formula, space group, case, method, result, experiment
lanthanum bismuth antimonide (La3Bi2Sb), Immm, -, r2SCAN+rVV10, shortest La–Sb bond length 3.27 Å; shortest La–Bi bond length 3.30 Å, -
ordered TlI0.5Cl0.5, R3m, -, r2SCAN shifted to the HSE06 gap + spin-orbit coupling, calculated offset of the absorption onset above the band gap 0.33 eV; direct absorption edge (α = 10 μm⁻¹) 3.14 eV; direct absorption coefficient at 589 nm 0.00 per μm; ideal PCE at 0.5 μm absorber thickness (direct transitions only) 8.5 %, -
manganese iron tantalum oxide (Mn2FeTaO6), R3, -, r2SCAN+U, shear modulus μ 75.8 GPa; Young's modulus of elasticity 200 GPa; Poisson's ratio (μ) 0.32; ρ 6.59 g/cm^3; bulk modulus under hydrostatic loading 180 GPa; universal anisotropic index 0.15, -
Sc2WAl3, P63/mmc, -, r2SCAN, imaginary part of the interband dielectric function at 3 eV 14; imaginary part of the interband dielectric function at 5 eV 8.8, -
LaMg4Pd, Pmma, "(101) surface, ending in half a plane of Mg over La", r2SCAN, outward relaxation of surface Mg atoms relative to the slab center -0.09 Å, -
cesium nickel hexacyanoferrate(II), Fm-3m, -, r2SCAN, electron occupation of the 2p subshell per carbon atom 2.5; occupied C 2p band center relative to the valence band maximum -3.97 eV; electron occupation of the 2p subshell per nitrogen atom 3.8; occupied N 2p band center relative to the valence band maximum -3.93 eV, -
V2Fe2Co2GeSi, P-4m2, -, r2SCAN, volume magnetization μ0M 0.51 T; spin polarization at the Fermi level 92 %, -
calcium lanthanum iron oxide (Ca3LaFe4O12), Pm, -, r2SCAN+U, ρ 5.04 g/cm^3, -
intermetallic Sr2LaAl9, R-3m, -, r2SCAN, average Bader volume of Sr 19.3 Å³; average Bader volume of La 24.3 Å³; average Bader volume of Al 21.8 Å³, -
KBiZn4O7, P63mc, -, r2SCAN, average QTAIM charge of K 0.87 e; average QTAIM charge of Bi 2.59 e; average QTAIM charge of Zn 1.30 e; average QTAIM charge of O -1.24 e, -
BaIrSn3, I4mm, -, r2SCAN, lightness (L*) 76; CIE a* 2; b* (CIELAB color) 2; C* value in CIELAB color space 3, -
rubidium barium fluoride (RbBaF6), Pm-3, -, r2SCAN, electron effective mass m* 43.00 m_0, -
2H-silver aluminum oxide, -, -, SCAN, mean atomic volume 11.0 A^3/atom, volume = 11.09 Å³/atom (diffraction)
copper indium bismuth antimonide (Cu6In2BiSb), P-6m2, -, vdW-DF, "near-Fermi-level density of states (DOS, window half-width ≈ 0.2 eV) 0.410 states/eV per atom", -
yttrium scandium boride (YScB12), P4/mmm, -, r2SCAN, Vzz at the Y nucleus 0.06 ×10²¹ V/m²; electric field gradient asymmetry η at the yttrium nucleus 0.00; Vzz at the Sc nucleus -0.12 ×10²¹ V/m²; electric field gradient asymmetry η at the scandium nucleus 0.00; unsigned quadrupole coupling constant (QCC) of Sc 0.624 MHz; position of the highest-frequency peak in the scandium NQR spectrum 0.134 MHz, -
intermetallic BaYGa, Cmcm, -, r2SCAN+rVV10, NN Ga–Ga separation 2.66 Å; shortest Y–Ga bond length 3.03 Å; shortest Ba–Ga bond length 3.51 Å, -